{"compound": "ScRuAl5 intermetallic", "space_group": "P4/mmm", "method": "DFT-r2SCAN", "bulk modulus [GPa]": 109}
{"compound": "TaPt3 intermetallic", "space_group": "Pmmn", "method": "DFT-r2SCAN", "bulk modulus [GPa]": 284}
{"compound": "Cu2O (copper oxide)", "space_group": "Cmce", "method": "r2SCAN+U", "bulk modulus [GPa]": 77, "experiment": "Cu2O (cuprite, Pn-3m): bulk modulus = 110 GPa (300 K, adiabatic)"}
{"compound": "W6Mo intermetallic", "space_group": "R-3", "method": "DFT-r2SCAN", "bulk modulus [GPa]": 313}
{"compound": "PdNi3Ge2 (palladium nickel germanide)", "space_group": "P4mm", "method": "PET-OMat-S (machine-learned potential)", "bulk modulus [GPa]": 162}
{"compound": "rock salt SnTe", "space_group": "Fm-3m", "method": "r2SCAN+rVV10", "bulk modulus [GPa]": 47, "experiment": "bulk modulus = 37.8 GPa (isotropic average of measured elastic constants)"}
{"compound": "Pd10AlGaAs2", "space_group": "I4/mmm", "method": "DFT-HSE06", "bulk modulus [GPa]": 169}
{"compound": "PrNdSb4 (praseodymium neodymium antimonide)", "space_group": "C2/m", "method": "DFT (LDA)", "bulk modulus [GPa]": 68}
{"compound": "Ba2MgAu4Zn3 intermetallic", "space_group": "P-4m2", "method": "DFT-r2SCAN", "bulk modulus [GPa]": 60}
{"compound": "K2Er2B2SeO10", "space_group": "P21/c", "method": "DFT-r2SCAN", "bulk modulus [GPa]": 125}
{"compound": "Sc3Mg2Ru intermetallic", "space_group": "Cmmm", "method": "DFT-r2SCAN", "bulk modulus [GPa]": 67}
{"compound": "HgGeSb2", "space_group": "I-42d", "method": "r2SCAN+rVV10", "bulk modulus [GPa]": 50}
{"compound": "LiBO2", "space_group": "I-42d", "method": "DFT-r2SCAN", "bulk modulus [GPa]": 172}
{"compound": "Bi2MnTe4", "space_group": "R-3m", "method": "revTPSS, Reuss's bound, as under hydrostatic pressure", "bulk modulus [GPa]": 23}
{"compound": "V5SiC2", "space_group": "I4/mcm", "method": "DFT-PBEsol", "bulk modulus [GPa]": 259}
{"compound": "NaLi2Al3(N3)3N3", "space_group": "Pmn21", "method": "r2SCAN+rVV10", "bulk modulus [GPa]": 68}